orthorhombic Li$_4$TiO$_4$ (space group Cmcm, no. 63) was studied in r2SCAN, where its shear modulus equals 46 GPa and its Young's modulus equals 117 GPa.
rhombohedral KSc$_3$O$_4$ (space group R$\bar{3}$m, no. 166) was studied in r2SCAN, where its shear modulus equals 84 GPa and its Young's modulus equals 210 GPa.
Within r2SCAN, orthorhombic Hf$_2$Nb$_3$AlSi$_2$As (space group Pnma, no. 62) is found to have a shear modulus of 96 GPa and a Young's modulus of 243 GPa.
orthorhombic PdPtCdSn (space group Cmcm, no. 63) was studied in PBEsol, where its shear modulus equals 39 GPa and its Young's modulus equals 108 GPa.
Within r2SCAN, Hf2ZnAl3 (space group P63/mmc) is found to have a shear modulus of 100 GPa and a Young's modulus of 237 GPa.
Within r2SCAN, Ruddlesden-Popper SrGd$_2$Al$_2$O$_7$ is found to have a shear modulus of 114 GPa, a Young's modulus of 286 GPa, a Poisson ratio of 0.25, a density of 6.96 g/cm³, a hydrostatic bulk modulus of 188 GPa and a universal anisotropy index of 0.28. In the lab, it shows a shear modulus of 108.9 GPa (polycrystal, sound velocity), a Young's modulus of 257.9 GPa (polycrystal, 95.5% dense, sound velocity), a Poisson's ratio of 0.243 (polycrystal, sound velocity) and a bulk modulus of 174.5 GPa (polycrystal, sound velocity).
cubic ZrZn$_4$ (space group Fm$\bar{3}$m, no. 225) was studied in r2SCAN, where its shear modulus equals 58.5 GPa, its Young's modulus equals 147 GPa, its Poisson ratio equals 0.26, its density equals 7.54 g/cm³, its hydrostatic bulk modulus equals 101 GPa and its universal anisotropy index equals 0.89.
Within r2SCAN+rVV10, tetragonal Cs₂US₄ (space group I4/mmm) is found to have a shear modulus of 11.2 GPa, a Young's modulus of 30.2 GPa, a Poisson ratio of 0.35, a density of 4.54 g/cm³, a hydrostatic bulk modulus of 31.0 GPa and a universal anisotropy index of 14.
Within r2SCAN, cubic Sc$_{12}$Ni$_6$Al (space group Im$\bar{3}$, no. 204) is found to have a shear modulus of 35.8 GPa, a Young's modulus of 93.7 GPa, a Poisson ratio of 0.31, a density of 4.21 g/cm³, a hydrostatic bulk modulus of 81.6 GPa and a universal anisotropy index of 0.01.
tetragonal La$_2$CrIr$_3$P$_4$ (space group P$\bar{4}$m2, no. 115) was studied in r2SCAN, where its shear modulus equals 80.9 GPa, its Young's modulus equals 207 GPa, its Poisson ratio equals 0.28, its density equals 9.92 g/cm³, its hydrostatic bulk modulus equals 156 GPa and its universal anisotropy index equals 0.05.
rhombohedral Zn$_2$NiSeO$_6$ (space group R3, no. 146) was studied in r2SCAN+U, where its shear modulus equals 47 GPa and its Young's modulus equals 129 GPa.
monoclinic CrTaMoO$_6$ (space group C2/c, no. 15) was studied in r2SCAN+U, where its shear modulus equals 89.5 GPa, its Young's modulus equals 237 GPa, its Poisson ratio equals 0.33, its density equals 7.15 g/cm³, its hydrostatic bulk modulus equals 226 GPa and its universal anisotropy index equals 0.47.
Within r2SCAN, tetragonal NaBaNb$_2$O$_6$ (space group P4/mmm, no. 123) is found to have a shear modulus of 108 GPa and a Young's modulus of 272 GPa.
BaTeO3 (space group P41) was studied in r2SCAN, where its shear modulus equals 16 GPa and its Young's modulus equals 41 GPa.
Within r2SCAN, rhombohedral Sc$_8$GeP$_3$Se$_4$ (space group R$\bar{3}$m, no. 166) is found to have a shear modulus of 62.2 GPa, a Young's modulus of 152 GPa, a Poisson ratio of 0.22, a density of 4.39 g/cm³, a hydrostatic bulk modulus of 90.7 GPa and a universal anisotropy index of 0.34.
Within r2SCAN+rVV10, triclinic C$_{12}$H$_{12}$Ho$_2$N$_2$O$_{16}$ (space group P$\bar{1}$, no. 2) is found to have a shear modulus of 17.1 GPa, a Young's modulus of 44.2 GPa, a Poisson ratio of 0.29, a density of 3.01 g/cm³, a hydrostatic bulk modulus of 27.1 GPa and a universal anisotropy index of 5.1.
monoclinic Cu$_3$Ga$_2$VO$_6$ (space group C2/m, no. 12) was studied in r2SCAN+U, where its shear modulus equals 56 GPa and its Young's modulus equals 151 GPa.
Ti2CuN (space group P63/mmc) was studied in r2SCAN, where its shear modulus equals 63 GPa and its Young's modulus equals 169 GPa.
tetragonal LaY$_4$Mg (space group P4/mmm, no. 123) was studied in r2SCAN, where its shear modulus equals 26.2 GPa, its Young's modulus equals 63.9 GPa, its Poisson ratio equals 0.22, its density equals 4.43 g/cm³, its hydrostatic bulk modulus equals 38.2 GPa and its universal anisotropy index equals 1.2.
Within r2SCAN, trigonal Cr$_2$BeSi$_3$ (space group P3$_1$12, no. 151) is found to have a shear modulus of 147 GPa and a Young's modulus of 346 GPa.
Within r2SCAN, Y3CoGa3Ge2 (space group P-62m) is found to have a shear modulus of 64.0 GPa, a Young's modulus of 155 GPa, a Poisson ratio of 0.21, a density of 6.58 g/cm³, a hydrostatic bulk modulus of 87.3 GPa and a universal anisotropy index of 0.43.
BaAgInF6 (space group P312) was studied in r2SCAN, where its shear modulus equals 11.4 GPa, its Young's modulus equals 31.8 GPa, its Poisson ratio equals 0.39, its density equals 4.73 g/cm³, its hydrostatic bulk modulus equals 47.5 GPa and its universal anisotropy index equals 2.6.
Within r2SCAN, Er2SiO4Se (space group Pbcm) is found to have a shear modulus of 71.3 GPa, a Young's modulus of 180 GPa, a Poisson ratio of 0.26, a density of 7.70 g/cm³, a hydrostatic bulk modulus of 124 GPa and a universal anisotropy index of 0.12. As measured, it has a density of 7.562 g/cm³ (X-ray density).
Within r2SCAN, cubic MnNi$_7$ (space group Fm$\bar{3}$m, no. 225) is found to have a shear modulus of 102 GPa and a Young's modulus of 263 GPa.